{"formula": "ScTiFe₂Re₂ intermetallic", "sg": "No. 44", "xc": "MACE-MPA-0 (machine-learned potential)", "Voigt–Reuss–Hill shear modulus [GPa]": 71.94, "Young's modulus (Voigt–Reuss–Hill average) [GPa]": 190.9, "highest Γ-point phonon frequency of the simulation cell [1/cm]": 305.9, "Poisson's ratio from the Hill-averaged bulk and shear moduli": 0.327, "isotropic aggregate VP [km/s]": 5.196, "polycrystalline transverse sound velocity [km/s]": 2.634}
{"formula": "Bi₂Si₂O₇", "sg": "No. 12", "case": "P_Si defect", "xc": "DD-RSH-CAM", "remark": "further charges may be stable", "(+/0) charge transition level above the VBM [eV]": 3.87, "(+/0) charge transition level below the CBM [eV]": 0.65}
{"formula": "Eu₂MgReO₆ (europium magnesium rhenium oxide)", "sg": "No. 14", "xc": "DFT-r2SCAN", "Eu 5d orbital occupancy per atom": 1.0, "occupied Eu 5d band centre relative to EF [eV]": -5.11, "Eu 4f orbital occupancy per atom": 6.6, "occupied Eu 4f band centre relative to EF [eV]": -0.53, "Re 5d orbital occupancy per atom": 4.3, "occupied Re 5d band centre relative to EF [eV]": -5.31}
{"formula": "V2OH2F2", "sg": "C2/c", "case": "+2.4% shear strain between [010] and [001]", "xc": "r²SCAN+rVV10", "remark": "doubtful", "directional harmonic mean hole mass ⟨1/mh*⟩⁻¹ [m0]": 4.017}
{"formula": "Al₂O₃ glass", "case": "Bᵢ defect, arithmetic mean over sites", "xc": "DFT-HSE06", "remark": "this method missed its lab check; a learned potential made the glass", "vertical transition level (+2 → +3) relative to the valence band maximum [eV]": 0.70, "energy separation from the vertical +2 → +3 level up to the conduction band edge [eV]": 4.76, "vertical transition level (+1 → +2) relative to the valence band maximum [eV]": 0.23, "energy separation from the vertical +1 → +2 level up to the conduction band edge [eV]": 5.26}
{"formula": "Y₂Ti₂O₅Te₂", "sg": "No. 139", "xc": "r²SCAN+rVV10", "Y-projected mean phonon frequency [1/cm]": 162, "Ti-projected mean phonon frequency [1/cm]": 296, "O-projected mean phonon frequency [1/cm]": 391, "Te-projected mean phonon frequency [1/cm]": 106}
{"formula": "LiSrBi intermetallic", "sg": "No. 62", "xc": "DFT-HSE06", "computed min. direct gap [eV]": 1.07, "computed E_gap with SO coupling [eV]": 0.50}
{"formula": "YCu₄In intermetallic", "sg": "No. 216", "case": "(100) surface, a half-occupied layer of Y termination above 2 Cu", "xc": "DFT-r2SCAN", "workfunction [eV]": 3.03}
{"formula": "Ba₃Ti₂O₇ (barium titanium oxide)", "sg": "No. 42", "xc": "DFT-HSE06", "computed band-gap energy [eV]": 3.88}
{"formula": "C15H10MnO7", "sg": "C2/c", "xc": "r²SCAN+rVV10", "Mn-site Vzz [×10²¹ V/m²]": -1.66, "quadrupole asymmetry parameter for manganese": 0.58, "size of the Mn NMR quadrupolar coupling CQ [MHz]": 13.2, "highest ν_NQR(Mn) [MHz]": 3.75}
{"formula": "RbNdS₂ (rubidium neodymium sulfide)", "sg": "No. 166", "xc": "r²SCAN+rVV10", "remark": "4f levels left out", "E_above_hull [meV/atom]": 0.0, "density [g/cm³]": 4.20}
{"formula": "CuAg₂Pd intermetallic", "sg": "No. 139", "xc": "DFT-PBEsol", "average DOS within approximately ±0.2 eV of the Fermi level [states/eV per atom]": 0.303, "Voigt–Reuss–Hill shear modulus [GPa]": 39.87, "Young's modulus (Voigt–Reuss–Hill average) [GPa]": 109.8, "elastic modulus C11 [GPa]": 171.2, "elastic modulus C12 [GPa]": 137.2, "elastic modulus C13 [GPa]": 133.4}
{"formula": "La₂MnAlO₆ (lanthanum manganese aluminum oxide)", "sg": "No. 123", "xc": "r²SCAN+U", "remark": "metallic, and in good metals electrons carry most of the heat", "ratio of bulk modulus to shear modulus": 1.82, "longitudinal sound velocity [km/s]": 7.21, "transverse speed of sound [km/s]": 4.06, "mean sound velocity vm [km/s]": 4.51, "θ_Debye [K]": 597, "minimal lattice thermal conductivity (k_min) [W/m·K]": 1.7}
{"formula": "Mg2Si2PSb2As", "sg": "C2", "xc": "DFT-PBEsol", "E_f [eV per atom]": -0.15}
{"formula": "non-crystalline Co-B-P (20 at.% B and 14 at.% P, balance Co)", "xc": "DFT-r2SCAN", "remark": "a learned potential made the glass", "harmonic specific heat at 500 K [J/g·K]": 0.513, "harmonic specific heat at 600 K [J/g·K]": 0.523}
{"formula": "ScIr₃B₄ (scandium iridium boride)", "sg": "No. 176", "case": "positive charge carriers (holes)", "xc": "r²SCAN with spin–orbit coupling", "remark": "The undoped crystal's own electrons and holes change the coefficient by 10 μV/K or more up to 10²¹ per cm³ at 300 K, up to 10²¹ at 600 K and up to 10²¹ at 900 K, and the second set's often at heavier doping and lower temperature too. Those values hang on the overlap, and on giving electrons and holes the same relaxation time. r2SCAN can close a real gap. HSE06 gives these bands no gap", "thermopower at 900 K for a doping level of 1e+18 cm⁻³ [μV K⁻¹]": 13, "thermopower at 900 K for a doping level of 1e+19 cm⁻³ [μV K⁻¹]": 13, "thermopower at 900 K for a doping level of 1e+20 cm⁻³ [μV K⁻¹]": 14, "thermopower at 900 K for a doping level of 1e+21 cm⁻³ [μV K⁻¹]": 18}
{"formula": "scandia", "sg": "No. 167", "xc": "SevenNet-0 (machine-learned potential)", "structural energy difference relative to the Pbca form [meV/atom]": -19.84}
{"formula": "Mg₀.₆₂₉Cd₀.₃₇₁Te", "sg": "No. 216", "case": "random substitutional alloy", "xc": "r²SCAN+rVV10", "enthalpy of mixing [meV/atom]": 2.0, "symmetric Margules parameter W [eV per shared site]": 0.017, "density [g/cm³]": 4.53, "V/V_Vegard − 1 [%]": -0.1}
{"formula": "A15 Nb3Os", "sg": "Pm-3n", "experimental value": "band gap 0 eV (a metal, no gap)", "xc": "DFT-r2SCAN", "computed E_gap with SO coupling [eV]": 0.00}
{"formula": "spinel magnesium scandium sulfide", "case": "Hᵢ defect, optimal growth conditions for forming the defect", "xc": "r²SCAN with HSE06 band edges", "formation energy at the VBM for charge state +1 [eV]": 0.10, "formation energy at the VBM for charge state -1 [eV]": 4.34}
{"formula": "CaAu₅Si₂ (calcium gold silicide)", "sg": "No. 71", "xc": "DFT-r2SCAN", "average DOS within approximately ±0.2 eV of the Fermi level [states/eV per atom]": 0.293}
{"formula": "La₁₄Co₃Au₆ intermetallic", "sg": "No. 156", "xc": "DFT-r2SCAN", "mean Bader atomic volume of lanthanum [Å3]": 26.8, "mean Bader atomic volume of cobalt [Å3]": 27.6, "mean Bader atomic volume of gold [Å3]": 36.7}
{"formula": "FeNiRh intermetallic", "sg": "No. 107", "xc": "DFT-r2SCAN", "Fe 3d orbital occupancy per atom": 6.5, "occupied Fe 3d band centre relative to EF [eV]": -3.77, "Ni 3d orbital occupancy per atom": 8.8, "occupied Ni 3d band centre relative to EF [eV]": -2.55, "Rh 4d orbital occupancy per atom": 8.4, "occupied Rh 4d band centre relative to EF [eV]": -2.91}
{"formula": "NiPt₁₅Zn₄ intermetallic", "sg": "No. 123", "xc": "DFT-r2SCAN", "Ni-site Vzz [×10²¹ V/m²]": 4.58, "quadrupole asymmetry parameter for nickel": 0.00, "size of the Ni NMR quadrupolar coupling CQ [MHz]": 17.9, "highest ν_NQR(Ni) [MHz]": 8.97}
{"formula": "lead(II) oxide", "sg": "No. 62", "xc": "r²SCAN+rVV10", "density-of-states mass md* for holes [m0]": 1.9, "NV (300 K) [cm^-3]": 6.4e+19, "energy spacing of the two uppermost valence bands [eV]": 0.32}
{"formula": "ScZn₁₁Al intermetallic", "sg": "No. 12", "xc": "DFT-r2SCAN", "shear modulus μ [GPa]": 59.1, "Young modulus [GPa]": 147, "lateral contraction ratio ν": 0.24, "density [g/cm³]": 6.79, "inverse volume compressibility [GPa]": 95.5, "universal elastic anisotropy index": 0.20}
{"formula": "KY3F10", "sg": "Fm-3m", "case": "O on F's site, site 32f at 0.39 0.39 0.39", "xc": "r²SCAN with HSE06 band edges", "ZPL position for electron capture by a center of charge 0 [eV]": 5.65, "relaxation energy for electron capture in charge state 0 [eV]": 1.83, "mean phonon energy of the q → q − 1 electron-capture transition with q = 0 [meV]": 43, "lower-bound estimate of the Huang–Rhys parameter S for electron trapping in charge state 0": 42.7, "classical barrier for nonradiative electron capture in the 0 charge state [eV]": 1.99, "peak photon energy emitted if electron capture by the 0 charge state is radiative [eV]": 3.82}
{"formula": "SmAg2Ge2", "sg": "I4/mmm", "xc": "DFT-r2SCAN", "width of the photon-energy range with hyperbolic dispersion [eV]": 0.00, "mean imaginary part of the interband dielectric function from 800 to 2500 nm": 32}
{"formula": "SrNiBN", "sg": "No. 129", "xc": "DFT-r2SCAN", "stiffness coefficient c11 [GPa]": 196, "stiffness coefficient c12 [GPa]": 88.5, "stiffness coefficient c13 [GPa]": 75.1, "stiffness coefficient c33 [GPa]": 169, "stiffness coefficient c44 [GPa]": 57.0, "stiffness coefficient c66 [GPa]": 104}
{"formula": "MnTi(PO₄)₂", "sg": "No. 11", "xc": "r²SCAN+U", "magnetic transition temperature (MFA) [K]": 8.2, "Weiss constant θ [K]": -7.9, "spin-wave bandwidth [meV]": 0.88, "highest magnon speed [km/s]": 0.79}
{"formula": "LiTlTiF₆ (lithium thallium titanium fluoride)", "sg": "No. 149", "xc": "DFT-r2SCAN", "directional harmonic mean hole mass ⟨1/mh*⟩⁻¹ [m0]": 1.304}
{"formula": "K₂PdRh₂O₆ (potassium palladium rhodium oxide)", "sg": "No. 12", "xc": "DFT-r2SCAN", "E_f [eV per atom]": -1.15}